First-principles data

compound; space group; case; method; remark; result; expt.
hexagonal close-packed osmium; -; biaxially strained by +0.8% in the (0001) plane; PBEsol; -; "cell parameter a 2.750 Å; c-axis lattice parameter 4.292 Å; crystallographic density D_x 22.48 g/cm³; average distance from each atom to its closest neighbor 2.669 Å; smallest first-neighbour distance of osmium 2.669 Å; distance from osmium to the furthest atom in its first coordination sphere 2.750 Å"; unstrained Os (hexagonal, P63/mmc): a = 2.74, c = 4.33 Å, density 22.57 g/cm³ (298 K)
antiperovskite Mn3IrN; Pm-3m; -; r2SCAN; -; magnetic energy difference ΔE = E_other − E_FM (lowest-energy other order) -235 meV per magnetic atom; -
hexagonal close-packed titanium; -; biaxially strained by -1.6% in the (0001) plane; PBE; -; "mean density of states in a window of roughly ±0.2 eV centred on E_F 1.093 states/eV per atom; average electron speed at the Fermi level 2.521 10⁵ m/s; Drude ħω_p (rms average over x, y and z) 3.742 eV; intraband plasma energy for polarisation parallel to the basal plane 3.639 eV; intraband plasma frequency ω_p (E ∥ c) 3.941 eV; direction-averaged ρλ 11.94 10⁻¹⁶ Ω m²"; unstrained Ti (P63/mmc): plasma energy 2.52 eV (Drude fit by eye to infrared optical constants)
barium tungsten oxide; I-42m, tetragonal; -; PBE; -; "crystallographic density D_x 5.50 g/cm³; energy above the convex hull of competing phases 56 meV/atom; cohesive energy 6.42 eV atom⁻¹"; BaWO4 (tetragonal, I41/a): density 6.35 g/cm³
marcasite-type FeP2; Pnnm; -; PBEsol; -; ε_s 36.6; -
AcPuSn; I4/mmm; -; PBE; -; "largest site-resolved magnetic moment 5.50 Bohr magnetons; spontaneous magnetization 0.72 T; magnitude of the spin polarization at the Fermi level 55 %; magnetic energy difference ΔE = E_other − E_FM (lowest-energy other order) 6 meV per magnetic atom"; -
SnZnSe2; R3m, rhombohedral; 2D sheet, 4-layer; HSE06; doubtful: the step to a band edge, which was taken from another method's bands, may not hold here; calculated bandgap energy 0.00 eV; -
Ba2HfSe4; I4/mmm; -; r2SCAN+rVV10; -; "Fröhlich electron–LO-phonon coupling constant α for the conduction band 1.59; binding energy of the large electron polaron 35.3 meV; hole Fröhlich coupling constant α 2.76; large hole polaron binding energy 61.3 meV; average energy of the polar LO modes 21 meV; ε_static (polaron model input) 34.9"; -
NaN3; R-3m; +2% uniaxial strain along [11-20]; PBEsol; doubtful: the cells may differ in a second way, such as a distortion that only some of them made, so their differences needn't come from the stated change; cell volume per atom 14.4 Å^3/atom; -
HgCdS2; R3m; -; PBEsol; -; "C44 14.32 GPa; Poisson's ratio (Hill) 0.375; polycrystalline longitudinal elastic wave velocity v_l 3.656 km/s; shear sound speed (polycrystalline) 1.636 km/s; Debye temperature from elastic constants 187.5 K"; -
CaBi2IBr3; P21/m, monoclinic; -; r2SCAN with spin-orbit coupling; -; electronic band gap E_g at the r²SCAN+SOC level 0.20 eV; -
CuCoSe2Br4; C2; -; r2SCAN+rVV10; -; "crystallographic density D_x 5.11 g/cm³; energy above the convex hull of competing phases 55 meV/atom; cohesive energy 2.89 eV atom⁻¹"; -
Ca2EuMg2; P42/mnm; -; PBE; -; "crystallographic density D_x 2.68 g/cm³; energy above the convex hull of competing phases 20 meV/atom; cohesive energy 1.81 eV atom⁻¹; DOS(E_F) 0.96 per eV per atom"; -
LiLuO2; I41/amd; -; PBEsol; -; cell volume per atom 11.7 Å^3/atom; -
LiMnP; P4222, tetragonal; -; HSE06; -; calculated E_g (direct) 1.67 eV; -
diantimony trisulfide; P21/m, monoclinic; -; r2SCAN; -; optical permittivity ε_opt 11.13; Sb2S3 (Pnma): electronic permittivity 7.2 (in the basal plane, 320 K, infrared reflectance)